[HSE06 with spin–orbit coupling] monoclinic CaSc2Se4 (space group P2/m, monoclinic): undoped Seebeck coefficient (900 K) = -120 μV/K
[r2SCAN] tetragonal BaGa4 (space group I4/mmm, tetragonal): rms displacement at 298 K (Ba, c) = 0.105 Å, rms displacement at 298 K (Ba, perpendicular to c) = 0.089 Å, rms displacement at 298 K (Ga, c) = 0.095 Å, rms displacement at 298 K (Ga, perpendicular to c) = 0.106 Å
[r²SCAN+rVV10] Si3Ge (112) [P-4m2] [diamond structure (110)]/RuSb2 (110) [Pnnm] interface: work of separation = 1.54 J/m², shortest distance across = 2.52 Å, interface dipole = 0.532 eV
[r²SCAN+rVV10] Ti3Al (0001) [P63/mmc]/GaN (11-20) [P63mc] interface (remark: this method failed a lab check: work of separation): work of separation = 3.24 J/m²
[r2SCAN] tetragonal YCu4P2 (space group P42/mnm, tetragonal): plasma frequency = 4.19 eV, rms Fermi velocity = 6.26 ×10⁵ m/s, resistivity times mean free path = 19.1 ×10⁻¹⁶ Ω m², lowest plasma frequency = 4.06 eV, highest plasma frequency = 4.26 eV, resistivity times mean free path along best axis = 18.3 ×10⁻¹⁶ Ω m²
[r2SCAN] tetragonal Cu2InO4 (space group I41/a, tetragonal): shear modulus = 69 GPa, Young's modulus = 183 GPa
[r2SCAN] orthorhombic Pd8Ge (space group Cmmm, orthorhombic): density = 11.06 g/cm³, energy above competing phases = 26 meV/atom, cohesive energy = 4.26 eV/atom, states at Fermi level = 1.02 per eV per atom
[r2SCAN] monoclinic GeSi2O6 (space group C2/c, monoclinic), (1 1 -1) surface plane: surface energy = 0.68 J/m²
[r2SCAN] orthorhombic SrSnO3 (space group Imma, orthorhombic): lowest optical phonon at the zone centre (negative if imaginary) = 72.40 cm⁻¹, mean electronic relative permittivity = 3.967, long-wavelength refractive index (mean over directions) = 1.992
[r²SCAN with HSE06 band edges] weberite-type La3TaO7 (space group Cmcm, orthorhombic), O vacancy, Wyck. 16h, x/a = 0.12, y/b = 0.32, z/c = 0.53 (remark: further charges may be stable; By its imaginary polar vibration the perfect crystal would distort at 0 K, and these numbers are for the undistorted form): emission width at 300 K (hole capture at charge +1) = 0.66 eV
[r²SCAN+rVV10] monoclinic Y3GaS (space group P21/m, monoclinic): quadrupole coupling size (S) = 1.77 MHz, highest NQR line (S) = 0.884 MHz
[r2SCAN] triclinic La2BiV3O12 (space group P-1, triclinic): net magnetic moment = 0.00 μB per atom
[r2SCAN] monoclinic Sr2PtIrO6 (space group C2/m, monoclinic): mean Bader basin volume (Sr) = 15.9 Å³, mean Bader basin volume (Pt) = 18.4 Å³, mean Bader basin volume (Ir) = 11.1 Å³, mean Bader basin volume (O) = 12.4 Å³
[r²SCAN+rVV10] monoclinic La6GeAs3Cl2 (space group C2/m, monoclinic): states at the Fermi level per eV per atom of its element (La 5d) = 0.65, states at the Fermi level per eV per atom of its element (La 4f) = 0.10, states at the Fermi level per eV per atom of its element (Ge 4s) = 0.002, states at the Fermi level per eV per atom of its element (Ge 4p) = 0.18, states at the Fermi level per eV per atom of its element (As 4s) = 0.002, states at the Fermi level per eV per atom of its element (As 4p) = 0.063
[r²SCAN+U] A-site-ordered perovskite YCu3Cr4O12: largest atomic moment = 2.21 μB, magnetisation = 0.00 T, lead of parallel spins over the best other order = -120 meV per magnetic atom
[r²SCAN+rVV10 shifted to the HSE06 gap] triclinic VSe2Br2 (space group P-1, triclinic): calculated onset above band gap = 0.12 eV, onset of direct absorption at 10 per μm = 2.70 eV, direct absorption at 589 nm = 0.00 per μm, efficiency of an ideal solar cell 0.5 μm thick by direct absorption = 17.3 %
[r2SCAN] triclinic Hf7SiO16 (space group P1, triclinic): hole mass (at 15° from the normal to the ab plane) = 4.3 m_e, hole mass (at 16° from [110]) = 9.1 m_e, hole mass (at 6° from [1−10]) = 18 m_e
[r2SCAN] tetragonal SrCaTi2N4 (space group P4mm, tetragonal) (remark: doubtful): mean electron effective mass = 0.31 electron masses
[AMSET without the carriers' screening of phonons (r²SCAN's bands fitted to HSE06's, with spin-orbit coupling)] Y3GaO6 (space group Cmc21): mobility of electrons at 900 K by AMSET = 7 cm²/(V s), peak power factor with electrons at 900 K by AMSET = 1.9 μW/(cm K²), Seebeck coefficient with 10¹⁹ electrons per cm³ at 900 K by AMSET = -317 μV/K, peak figure of merit with electrons at 900 K for an assumed lattice = 0.15, mobility of electrons at 900 K by AMSET along the second-best axis = 7 cm²/(V s), rate at which polar phonons scatter electrons in the pure crystal at 900 K = 486.8 per ps
[r2SCAN] Mg7Si8O22(O2) (space group C2/m), at 600 K: frequency below which heat is carried (50%) = 115 cm-1, frequency below which heat is carried (90%) = 421 cm-1
[GW (G0W0@r²SCAN)] monoclinic FePS (space group P21/c, monoclinic): calculated band gap = 0.87 eV [measured: band gap 0.25 eV (arsenopyrite type, ceramic, thermal gap, from resistivity above 500 K, resistivity vs temperature)]
[r²SCAN with HSE06 band edges] orthorhombic CuGaSeS (space group I212121, orthorhombic), S antisite on the Se site, defect formation energy minimized over growth conditions: formation energy with Fermi level at valence band top (charge 0) = 0.00 eV
[r2SCAN] Li2NdReN4 (space group Pmn21): electron density of states mass = 1.4 m_e, effective density of conduction states at 300 K = 4.3e+19 per cm³, distance to the next conduction band = 0.07 eV, hole mass = 1.1 m_e, hole density of states mass = 1.5 m_e, effective density of valence states at 300 K = 4.5e+19 per cm³
[r²SCAN with HSE06 band edges] orthorhombic Mg2SnGeN4 (space group Pmn21, orthorhombic), Al replacing Sn, in equilibrium with the competing phases the host would decompose into (remark: further charges may be stable): formation energy with Fermi level at valence band top (charge 0) = 1.65 eV, formation energy with Fermi level at valence band top (charge -1) = 2.62 eV
[r²SCAN+rVV10 with HSE06 band edges] 2H-MoS2, Ni replacing Mo (remark: The perfect crystal gains by a distortion that a defect or a carrier set off in another calculation, so it is probably unstable at 0 K, and these numbers are for the undistorted form): zero phonon line (electron capture at charge 0) = 0.82 eV, relaxation energy (electron capture at charge 0) = 0.07 eV, emission peak if radiative (electron capture at charge 0) = 0.75 eV, emission width at 300 K (electron capture at charge 0) = 0.14 eV
[HSE06] hexagonal CaLa2Ag6 (space group P6/mmm, hexagonal): formation energy = -0.26 eV per atom
[LAK] CaF2-type CoSi2, +2% (001) biaxial strain: density of states within about 0.2 eV of the Fermi level = 0.337 states/eV per atom, mean Fermi velocity = 7.501 10⁵ m/s, energy relative to the unstrained cell = 5.348 meV/atom, mean in-plane stress, positive in tension = 3.959 GPa
[r²SCAN+U] rhombohedral Co2Ti3P6TeO24 (space group R3, rhombohedral): electrons per atom (filled shells, Co 3d) = 7.2, band centre from the valence band top (filled shells, Co 3d) = -4.11 eV, electrons per atom (filled shells, Ti 3d) = 2.0, band centre from the valence band top (filled shells, Ti 3d) = -4.82 eV, electrons per atom (filled shells, P 3p) = 1.0, band centre from the valence band top (filled shells, P 3p) = -7.55 eV
[r²SCAN+U] Y2CoMnO6 (space group P21/c): Curie temperature = 129 K, mean field temperature = 188 K, Curie Weiss temperature = 187 K, magnon bandwidth = 65 meV, spin wave stiffness = 79 meV Å², exchange stiffness = 1.7 pJ/m [measured: Curie temperature 75 K (roughly, by magnetic measurements, on a polycrystal), Curie-Weiss temperature 83 K (from the magnetic susceptibility, on a polycrystal)]
[HSE06] Cd4Bi6O13 (space group Amm2): calculated band gap = 2.71 eV
[r²SCAN with HSE06 band edges] monoclinic In2Ti2O7 (space group C2/m, monoclinic), In interstitial: zero phonon line (hole capture at charge +1) = 3.06 eV, relaxation energy (hole capture at charge +1) = 1.03 eV, mean phonon energy (hole capture at charge +1) = 47 meV, lower bound on the Huang Rhys factor (hole capture at charge +1) = 21.8, classical barrier to nonradiative capture (hole capture at charge +1) = 1.00 eV, emission peak if radiative (hole capture at charge +1) = 2.03 eV
[r2SCAN] hexagonal LaPdIn (space group P-62m, hexagonal), (10-10) surface plane, 13.1 Å thick film: work function = 2.75 eV